Calculated properties

[r2SCAN with HSE06 band edges] B2Ba4N4O in Cmce, K(Ba) defect, at (0, 0.19, 0.31), Wyckoff 8f (remark: further charges may be stable): photoluminescence linewidth at 300 K for recombination of a conduction-band electron with the defect in charge state 0 = 0.45 eV
[HSE06] Fe3Na7O8 in P-1: theoretical bandgap energy = 3.69 eV
[HSE06 with r2SCAN's spin-orbit shift] PtSeS on HfSSe: theoretical band gap of the bottom layer = 1.411 eV, theoretical band gap of the top layer = 2.111 eV
[DD-r2SCANH] C7Si4Ti3 in R3m, -1% (10-10) biaxial strain: theoretical bandgap energy = 1.47 eV
[r2SCAN] In4La2Sc3 in P2_1/c: In–In nearest-neighbor distance = 2.93 Å, first-neighbor distance r(Sc–In) = 2.99 Å, first-neighbor distance r(La–In) = 3.27 Å
[HSE06] AsBe2P3Sn2(100) surface in C2, terminated by half a plane of P over BeSn, from the bulk band edges: E_vac − E_CBM = 4.16 eV
[r2SCAN+rVV10] Bi3Ca8Sb3 in C2: mean Ca on-site force constant = 56 N/m, mean Bi on-site force constant = 64 N/m, mean Sb on-site force constant = 70 N/m
[r2SCAN+rVV10] TaN(11-20) [P-6m2]/rhombohedral NiTiO3(0001) interface (remark: this method failed a lab check: work of separation): work of separation (WoS) = 2.84 J/m^2
[r2SCAN] Ir2Mg3Ti in Fd-3m: single-crystal elastic constant C11 = 173 GPa, single-crystal elastic constant C12 = 82.4 GPa, single-crystal elastic constant C44 = 68.6 GPa
[r2SCAN+rVV10] C7H5MnNO5 in P21/c: largest on-site spin moment (sphere-integrated) = 4.19 μ_B, min E(other magnetic orders) − min E(altermagnetic orders) = -0.5 meV per magnetic atom
[HSE06] Ba2GeO4(001) surface in I4/mmm, t_film = 12.9 Å: average nearest-neighbor distance ⟨dNN⟩ = 2.140 Å, film thickness measured between the outermost atomic centers = 10.23 Å, shortest interatomic distance = 1.843 Å
[r2SCAN+D3(BJ)] O7Sc2V2 in C2/m: total magnetic moment per atom = 0.18 μB per atom
[r2SCAN+rVV10 shifted to the HSE06 gap] BaRb2S7U2 in I4/mmm: long-wavelength refractive index = 2.43, electronic contribution to the dielectric constant = 5.91, refractive index at 589 nm = 2.85, Δn (long-wavelength limit) = 0.066, birefringence at 589 nm = 0.040, direct absorption onset at α = 1 μm⁻¹ = 2.25 eV
[a search for surface states (r2SCAN+rVV10)] Ag2CdGeSe3Te in P1, face: (2 0 3): theoretical total extent of surface states into the band gap = 0.33 eV, theoretical in-gap extent of occupied surface states above the bulk VBM = 0.33 eV, theoretical band gap narrowing due to unoccupied surface states = 0.00 eV
[r2SCAN] Ge2O9Sr3Ti in P-3m1: 1D u_rms(Sr) at 298 K = 0.071 Å, 1D u_rms(Ti) at 298 K = 0.056 Å, 1D u_rms(Ge) at 298 K = 0.050 Å, 1D u_rms(O) at 298 K = 0.078 Å
[r2SCAN] BS3Sm in Pna2_1 (remark: signs depend on the cell's orientation): linear electrooptic coefficient r42 (electronic only) = -1.97 pm/V, linear electrooptic coefficient r23 (electronic only) = -1.96 pm/V, linear electrooptic coefficient r33 (electronic only) = 1.73 pm/V, linear electrooptic coefficient r51 (electronic only) = 0.43 pm/V, linear electrooptic coefficient r13 (electronic only) = 0.46 pm/V
[r2SCAN] P2Pd8Zn in C2/m: volume-normalized absorption cross section of a small nanosphere in water (400–700 nm) = 19 μm²/μm³, volume-normalized absorption cross section of a small nanosphere in water (700–1350 nm) = 5.3 μm²/μm³
[r2SCAN] C3In3Ti2Zr4 in C2/c: principal EFG component Vzz at the Ti site = 3.18 ×10²¹ V/m², EFG asymmetry parameter η at the Ti site = 0.14, Ti quadrupolar coupling magnitude = 19.0 MHz, highest NQR transition frequency for Ti = 4.06 MHz
[r2SCAN+rVV10 shifted to the HSE06 gap] C12H9Cl3INO in P-1: refractive index for 589 nm light polarised at an angle of 20° to the a-axis = 1.75, n(589 nm) at 34° from the b axis = 1.83, principal index of refraction at λ = 589 nm with vibration direction 36° from c = 2.02
[r2SCAN] Al2Bi3In3P2 in R3m: ΔEf = -0.09 eV per atom
[r2SCAN+rVV10] C4H6NiS6 in P21/c: volume per atom = 14.4 Å^3/atom; vs lab value: volume 15.35 Å³/atom (297 K, diffraction)
[r2SCAN] Au3InZr4 in P4/mmm: single-crystal elastic constant C11 = 145 GPa, single-crystal elastic constant C12 = 80.9 GPa, single-crystal elastic constant C13 = 108 GPa, single-crystal elastic constant C33 = 185 GPa, single-crystal elastic constant C44 = 74.0 GPa, single-crystal elastic constant C66 = 44.7 GPa
[r2SCAN+rVV10] Br2Cl4NpRb2 in I4/mmm: energy above the convex hull = 7 meV per atom, cohesive energy of the solid = 3.82 eV per atom, mass per unit volume = 4.11 g/cm^3, formation energy per atom including spin-orbit coupling = -2.172 eV per atom
[r2SCAN with HSE06 band edges] B2BaO7Sb2 in R32, O(i) defect (remark: further charges may be stable): (0/-2) charge transition level above the VBM = 2.75 eV, (0/-2) charge transition level below the CBM = 0.83 eV
[r2SCAN+rVV10] Pm-3m LaPd3(110) on I4/mmm La2O2Te(103) (remark: this method failed a lab check: work of separation): work of separation (WoS) = 1.63 J/m^2
[r2SCAN] Ru2WGa in Fm-3m: occupation n_4d per Ru atom = 7.4, mean energy of the filled ruthenium 4d states measured from the Fermi level = -3.70 eV, occupation n_5d per W atom = 4.7, mean energy of the filled tungsten 5d states measured from the Fermi level = -4.28 eV, occupation n_4s per Ga atom = 1.1, mean energy of the filled gallium 4s states measured from the Fermi level = -8.50 eV
[r2SCAN+rVV10] KLi2(OH)3 in P21/m: mean phonon frequency ⟨ω⟩ for K atoms = 118 cm⁻¹, mean phonon frequency ⟨ω⟩ for Li atoms = 468 cm⁻¹, mean phonon frequency ⟨ω⟩ for O atoms = 342 cm⁻¹, mean phonon frequency ⟨ω⟩ for H atoms = 1680 cm⁻¹
[r2SCAN] Au2La2Y3 in C2/m: G = 21.0 GPa, Young's modulus (Y) = 55.3 GPa, negative ratio of transverse to axial strain = 0.32, mass per unit volume = 7.47 g/cm^3, bulk modulus of elasticity = 50.5 GPa, elastic anisotropy index Aᵁ = 0.12
[PET-MAD-S 1.6 (machine-learned potential)] Mo13TaW2 in P4/mmm: ΔEf = -0.03 eV per atom
[PBEsol] In2Lu2NiSn4 in Cmmm: volume per atom = 22.6 Å^3/atom
[r2SCAN shifted to the HSE06 gap] LiInSeS in I212121: refractive index na at 589 nm = 2.39, nb(589 nm) = 2.37, index of refraction for c-polarized light (589 nm) = 2.38
[r2SCAN + spin-orbit coupling] O4Se3Sm4 in Amm2: a-axis Seebeck coefficient αa (undoped, T = 900 K) = -457 μV/K, undoped thermopower at 900 K with ∇T along b = 686 μV/K, intrinsic c-axis thermopower at 900 K = 422 μV/K